Au2Nb3Ta5 in Amm2
functional: r²SCAN+SOC
density of states within about 0.4 eV of the Fermi energy: 0.930 states/eV per atom

Au2Cr in Pnma, at 12 GPa
functional: hybrid DFT (HSE06)
density of states within about 0.4 eV of the Fermi energy: 0.340 states/eV per atom
maximum spin magnetic moment on a single atom: 3.992 μ_B

Pd2Ca2AsP in Cm
functional: DFT (r2SCAN)
density of states within about 0.4 eV of the Fermi energy: 0.426 states/eV per atom
formation energy referenced to the P-6m2 phases of CaPdAs and CaPdP: 1.301 meV/atom

GaMo3C2 in P63/mmc
functional: SOGGA11
density of states within about 0.4 eV of the Fermi energy: 0.676 states/eV per atom

GaZnMg in P-6m2, substitutional In on the Zn site, 1 in 12
functional: hybrid DFT (HSE06)
density of states within about 0.4 eV of the Fermi energy: 0.252 states/eV per atom

InZn2Ni6Sc3 in Immm
functional: hybrid DFT (HSE06)
density of states within about 0.4 eV of the Fermi energy: 0.503 states/eV per atom
formation energy referenced to the Fm-3m phases of ScNi2In and ScNi2Zn: 8.401 meV/atom

GaCr2C MAX phase in P63/mmc, substitutional Y on the Cr site, 1 in 16
functional: AM05
remark: doubtful
density of states within about 0.4 eV of the Fermi energy: 0.837 states/eV per atom
near-EF spin polarization: 14.86 %
net spin magnetic moment per cell: 6.898 μ_B
maximum spin magnetic moment on a single atom: 1.268 μ_B

Zn3RuLa4 in Fmmm
functional: SOGGA
density of states within about 0.4 eV of the Fermi energy: 0.808 states/eV per atom

SnAg2AsP in P2/m, 1 + 1 superlattice
functional: hybrid DFT (HSE06)
density of states within about 0.4 eV of the Fermi energy: 0.296 states/eV per atom

Nb3Mo2Ru in Cmmm
functional: hybrid DFT (HSE06)
density of states within about 0.4 eV of the Fermi energy: 0.432 states/eV per atom

Nb6Ta2Ti in C2/m
functional: DFT (PBEsol)
density of states within about 0.4 eV of the Fermi energy: 1.376 states/eV per atom

CoRu5Ta2 in P4/mmm, neutral Co vacancy, 32-atom cell
functional: r²SCAN+rVV10
density of states within about 0.4 eV of the Fermi energy: 1.084 states/eV per atom

Au12Ba in C2/m, neutral Au vacancy (site 4 of 6), 26-atom cell
functional: DFT (r2SCAN)
density of states within about 0.4 eV of the Fermi energy: 0.231 states/eV per atom

Ga4Mn in Im-3m, +2% biaxial strain in the (001) plane, other dimensions held
functional: DFT (PBEsol)
density of states within about 0.4 eV of the Fermi energy: 0.408 states/eV per atom
Γ-point frequency of the computational cell's topmost phonon branch: 324.1 cm-1
maximum spin magnetic moment on a single atom: 1.169 μ_B
E_strained − E_unstrained: 9.562 meV/atom
mean in-plane stress (negative in compression): 4.320 GPa
experiment: unstrained Ga4Mn (cubic PtHg4 type, Im-3m): ordered moment = 0.8 μB (for Mn, 1.5 K, neutron powder diffraction)

Sn2VTe4 in P-1
functional: hybrid DFT (HSE06)
density of states within about 0.4 eV of the Fermi energy: 0.207 states/eV per atom
maximum spin magnetic moment on a single atom: 2.564 μ_B

Cu2Sc5 in C2/c, neutral native Cu interstitial, 28-atom cell
functional: DFT (r2SCAN)
density of states within about 0.4 eV of the Fermi energy: 0.891 states/eV per atom

CuCa2O3 in Immm, substitutional Te on the Cu site, 1 in 5
functional: DFT (PBEsol)
density of states within about 0.4 eV of the Fermi energy: 0.149 states/eV per atom

Nb3Ti3C4Si2 in P3m1
functional: DFT (LDA)
density of states within about 0.4 eV of the Fermi energy: 0.383 states/eV per atom

Cu3Li in I4/mmm
functional: HSE03+SOC
density of states within about 0.4 eV of the Fermi energy: 0.243 states/eV per atom

Ga7LiNb10 in Cm, close pair
functional: DFT (r2SCAN)
density of states within about 0.4 eV of the Fermi energy: 0.498 states/eV per atom

VZrGe in I4/mmm
functional: r²SCAN+rVV10
density of states within about 0.4 eV of the Fermi energy: 0.570 states/eV per atom

Ni6HfGe6 in P6/mmm
functional: DFT (PBEsol)
density of states within about 0.4 eV of the Fermi energy: 0.581 states/eV per atom
polycrystalline shear modulus in the Voigt-Reuss-Hill approximation: 71.91 GPa
Young's modulus (Voigt–Reuss–Hill average): 189.3 GPa
C11: 247.2 GPa
C12: 123.2 GPa
C13: 110.6 GPa

Pd2B in Pnnm, at 4 GPa
functional: DFT (r2SCAN)
density of states within about 0.4 eV of the Fermi energy: 0.249 states/eV per atom

Pt4BaB4 in I4/m
functional: HLE17
density of states within about 0.4 eV of the Fermi energy: 0.258 states/eV per atom